{"formula": "YTa₂Si₂", "sg": "I4/mmm", "xc": "r2SCAN", "Drude plasma energy ħΩ_p [eV]": 4.06, "Fermi velocity vF (rms) [×10⁵ m/s]": 6.13, "figure of merit ρ0λ [×10⁻¹⁶ Ω m²]": 19.5, "plasma frequency along the direction where it is lowest [eV]": 2.60, "ωp,max [eV]": 4.62, "ρλ along the most favorable axis [×10⁻¹⁶ Ω m²]": 16.0}
{"formula": "YNi₂Cu₄", "sg": "I4/mmm", "xc": "r2SCAN", "real part ε1 of the complex permittivity for 633 nm light": -5.1, "imaginary dielectric function ε2(633 nm)": 17}
{"formula": "WGe₂", "sg": "I4/mmm", "xc": "BLYP", "density of states within about 0.4 eV of the Fermi energy [states/eV per atom]": 0.268}
{"formula": "Pd₃Cu₂As", "sg": "Cmmm", "xc": "r2SCAN", "imaginary part of the dielectric constant due to interband transitions at 3 eV": 11, "imaginary part of the dielectric constant due to interband transitions at 5 eV": 6.7}
{"formula": "SiB₁.₉₅₈N₁.₂₀₈ glass (ρ = 2.443 g/cm³)", "xc": "r2SCAN+rVV10", "remark": "a learned potential made the glass", "hydrostatic pressure [GPa]": 0.4}
{"formula": "cubic CeO₂", "case": "K_Ce, 1 out of 8", "xc": "SevenNet-0 (machine-learned potential)", "substitution energy [eV]": 11.57}
{"formula": "Ba₂HfO₄", "sg": "Pbam", "case": "Ba vacancy diffusion, ion charge: 2, path: the easiest", "xc": "r2SCAN on a learned potential's paths", "migration barrier [eV]": 0.43}
{"formula": "Cr₂VO₅", "sg": "I4₁/amd", "case": "at a temperature of 600 K", "xc": "r2SCAN+U", "median velocity of phonons carrying heat along the worst-conducting direction [km s⁻¹]": 2.8, "median τph (heat carriers, lowest-κ direction) [ps]": 5.5}
{"formula": "scheelite SrWO₄", "sg": "I4₁/a", "case": "under uniaxial strain of +1.5% in the [110] direction", "xc": "PET-OMat-S (machine-learned potential)", "atomic volume [Å³ per atom]": 15.4}
{"formula": "WAlP", "sg": "I4mm", "xc": "r2SCAN", "formation enthalpy [eV/atom]": -0.32}
{"formula": "P4/nmm ZrS(001) on P-31m Li2ZrF6(20-21)", "xc": "r2SCAN+rVV10", "d_min (film–substrate) [Å]": 2.31, "interface dipole Δ [eV]": -0.22}
{"formula": "Ge(Se₀.₂₅S₀.₇₅)₂", "sg": "I4̄2d", "case": "random-alloy phase", "xc": "HSE06", "calculated band gap in the presence of spin-orbit coupling [eV]": 2.97}
{"formula": "rock-salt KBr", "sg": "Fm-3m", "experiment": "longitudinal speed of sound = 3.08 km/s (at 298 K), transverse speed of sound = 1.685 km/s (NaCl structure, polycrystal, derived from elastic constants and density, VRH average), Debye temperature = 180 K (calorimetric, Debye fit near T = 0.3 theta)", "xc": "SCAN", "longitudinal velocity of sound [km s⁻¹]": 3.21, "shear-wave speed [km s⁻¹]": 1.79, "Debye temperature [K]": 174}
{"formula": "Cu3Mg2SbO6", "sg": "R-3c", "case": "holes", "xc": "r2SCAN with spin–orbit coupling", "remark": "The undoped crystal's own electrons and holes change the coefficient by 10 μV/K or more up to 10¹⁸ per cm³ at 900 K, and the second set's often at heavier doping and lower temperature too. Those values hang on the gap, and on giving electrons and holes the same relaxation time. r2SCAN usually makes a gap too narrow. HSE06 gives these bands a gap of 2.50 eV", "Seebeck coefficient (1e+18 cm⁻³ doping, 600 K) [μV/K]": 873, "Seebeck coefficient (1e+19 cm⁻³ doping, 600 K) [μV/K]": 675, "Seebeck coefficient (1e+20 cm⁻³ doping, 600 K) [μV/K]": 476, "Seebeck coefficient (1e+21 cm⁻³ doping, 600 K) [μV/K]": 277}
{"formula": "Rb₂LiSbBr₆", "sg": "Fm3̄m", "xc": "r2SCAN+rVV10", "energy above the hull (EAH) [meV/atom]": 27, "cohesive energy [eV/atom]": 2.92, "theoretical density [g/cm^3]": 4.01, "ΔHf (incl. SOC) [eV/atom]": -1.417}
{"formula": "Ag₃In", "sg": "I4/mmm", "xc": "r2SCAN", "CIELAB lightness L*": 87, "a* value": 4, "CIE b*": -1, "C*ab": 4}
{"formula": "Mg2Cd4Se2S3Te", "sg": "Cm", "xc": "HSE06", "atomic volume [Å³ per atom]": 27.3}
{"formula": "ScMnGe", "sg": "P6̄2m", "xc": "r2SCAN", "Δa/a (%) per 1% ΔV/V": 0.37, "% change in c per 1% change in cell volume": 0.27}
{"formula": "Nb₂GaC MAX phase", "sg": "P6₃/mmc", "case": "under uniaxial strain of -0.5% in the [0001] direction", "xc": "r2SCAN+SOC", "atomic volume [Å³ per atom]": 14.4}
{"formula": "alpha-B", "sg": "R-3m", "experiment": "B (phase not stated): cohesive energy = 561 kJ/mol (atomization enthalpy at 298 K); B (β-rhombohedral, R-3m): density = 2.3 g/cm³ (single crystal, X-ray density, X-ray diffraction)", "xc": "r2SCAN", "energy above the hull (EAH) [meV/atom]": 0.0, "cohesive energy [eV/atom]": 6.19, "theoretical density [g/cm^3]": 2.48}
{"formula": "Sr₇Al₁₃", "sg": "P3̄m1", "xc": "r2SCAN", "formation enthalpy [eV/atom]": -0.29}
{"formula": "Pa-3 MgTe2(110) on P-4m2 Ga2AsP(100) [zincblende (110)]", "xc": "r2SCAN+rVV10", "work of separation (WoS) [J m⁻²]": 0.59, "d_min (film–substrate) [Å]": 2.69, "interface dipole Δ [eV]": -0.38}
{"formula": "Sc2V3Si4", "sg": "P21/c", "xc": "r2SCAN", "maximum local magnetic moment [μ_B]": 0.57, "net magnetization [T]": 0.00, "absolute DOS spin polarization at EF [%]": 0.00}
{"formula": "SnO", "sg": "I4/m", "xc": "r2SCAN with spin–orbit coupling", "valence-band spin splitting [meV]": 0.00, "k-linear spin-splitting coefficient of the valence band [eV Å]": 0.00, "conduction band spin-splitting energy [meV]": 0.00, "spin-splitting parameter α of the conduction band [eV Å]": 0.00}